Computed values

Crystal & Symmetry & experiment & Method & E_hull [meV atom⁻¹] & Cohesive energy Ec [eV atom⁻¹] & Density of states at the Fermi level [per eV per atom] & Bare linear specific-heat coefficient γb [mJ/(mol K²)] & Mass density [g/cm3] & SOC-corrected formation energy [eV atom⁻¹] \\
\hline
uranium dibismuthide (UBi2) & P4/nmm & Sommerfeld coefficient = 20.01 mJ/(mol K²) (at low temperatures, from the heat capacity, on a single crystal), density = 12.38 g/cm³ (tetragonal), formation enthalpy = -102 kJ/mol (298 K) & r²SCAN+rVV10 & 0.0 & 3.97 & 0.63 & 4.41 & 11.96 & -0.276 \\